Computed values

Q: What does r2SCAN+rVV10 give for monoclinic CrNbSe₄S [P2₁/m, No. 11] (at 300 K)?
A: The phonon frequency below which 50% of the heat is carried is 52 cm-1 and the phonon frequency below which 90% of the heat is carried is 119 cm-1.

Task: estimate the DFT-PBEsol result for orthorhombic Ag₂SiSe₃ [Cmc2₁, No. 36].
Answer: polycrystalline shear wave velocity 1.627 km/s and elastic Debye temperature θD 189.7 K

Task: estimate the DFT-r2SCAN result for Ca5Si2N6 [C2/c].
Answer: centre of the most intense infrared absorption band 852 cm-1, maximum IR mode intensity 2334 km/mol, sum of IR intensities 13530 km/mol and highest LO frequency of the IR-active modes 946 cm-1

Q: What does DFT-HSE06 give for rhombohedral K₂Cd(SeO₃)₂ [R-3m, No. 166]?
A: The computed minimum direct band gap is 5.68 eV and the computed band gap in the presence of spin-orbit coupling is 5.47 eV.
As measured, it has a band gap of 4.77 eV (powder, UV-vis diffuse reflectance).

Task: estimate the HSE06 + SOC result for holes in tetragonal CuGaSnSe₄ [I-4, No. 82].
Answer: maximum power factor per unit relaxation time (PF/τ) at room temperature 10 ×10¹⁰ W/(m K² s), maximum power factor per unit relaxation time (PF/τ) at 600 K 36 ×10¹⁰ W/(m K² s) and maximum power factor per unit relaxation time (PF/τ) at 900 K 64 ×10¹⁰ W/(m K² s)

Task: estimate the vdW-DF2 result for L12 Fe₃Ga [Pm-3m, No. 221] (+2% biaxial strain in the (001) plane, other dimensions held).
Answer: lowest optical phonon frequency at Γ (imaginary shown as negative) 144.9 cm-1

Q: What does r2SCAN + SOC give for holes in monoclinic Sr₂CdWO₆ [P2₁/c, No. 14]?
A: The Seebeck coefficient (1e+18 cm⁻³ doping, 300 K) is 691 uV/K, the Seebeck coefficient (1e+19 cm⁻³ doping, 300 K) is 496 uV/K, the Seebeck coefficient (1e+20 cm⁻³ doping, 300 K) is 317 uV/K and the Seebeck coefficient (1e+21 cm⁻³ doping, 300 K) is 167 uV/K.

Q: What does r2SCAN+rVV10 shifted to the HSE06 gap give for triclinic C₆H₁₁I₃N₂ [P-1, No. 2]?
A: The long-wavelength limit of the optical refractive index n∞ is 2.18, the ε_inf is 4.77, the RI at 589 nm is 2.78, the long-wavelength Δn is 1.223, the double refraction for 589 nm light is 2.431 and the photon energy hν at the 1 per micron onset of direct absorption is 2.33 eV.

Q: What does DFT-HSE06 give for lanthanum orthoferrite (LaFeO₃)?
A: The magnitude of the largest Fe magnetic moment within atomic spheres is 3.98 μB.
Experimentally, it has an ordered moment of 4.6 μB (orthorhombic perovskite, for Fe).

Q: What does PET-OMat-S (machine-learned potential) give for rhombohedral Zn₄Be₃S₆Se [R3m, No. 160]?
A: The lowest optical phonon frequency at Γ (imaginary shown as negative) is 42.65 cm-1.

Task: estimate the r2SCAN+U shifted to the HSE06 gap result for TlTiF4 [C2/c].
Answer: index of refraction at 589 nm for light polarized 49° from the c-axis 1.74, index of refraction along b at a wavelength of 589 nm 1.74 and 589 nm refractive index along an indicatrix axis inclined at 30° to a 1.76

Task: estimate the r2SCAN+rVV10 result for monoclinic C₅H₁₂F₅N₂P [Cc, No. 9].
Answer: enthalpy of formation -0.79 eV per atom

Task: estimate the DFT-r2SCAN result for hexagonal Mg₃In₅Ga₃ [P-62m, No. 189].
Answer: In 5s partial density of states at the Fermi level per eV per In atom 0.084, In 5p partial density of states at the Fermi level per eV per In atom 0.43, Ga 4s partial density of states at the Fermi level per eV per Ga atom 0.075 and Ga 4p partial density of states at the Fermi level per eV per Ga atom 0.33

Q: What does r2SCAN+rVV10 give for monoclinic IrTe₂S₆ [C2/m, No. 12]?
A: The EF-referenced center of mass of the occupied S 3p partial DOS is -3.29 eV.

Task: estimate the r2SCAN shifted to the HSE06 gap result for SrTm2S4 [Pnma].
Answer: refractive index along the a axis at 589 nm 2.40, index of refraction along b at a wavelength of 589 nm 2.46 and refractive index n in the crystallographic c direction at λ = 589 nm 2.45

Q: What does r2SCAN+U give for rhombohedral AgCd₂PuO₆ [R3, No. 146]?
A: The abs(m_spin) on Pu (SOC) is 1.32 μB.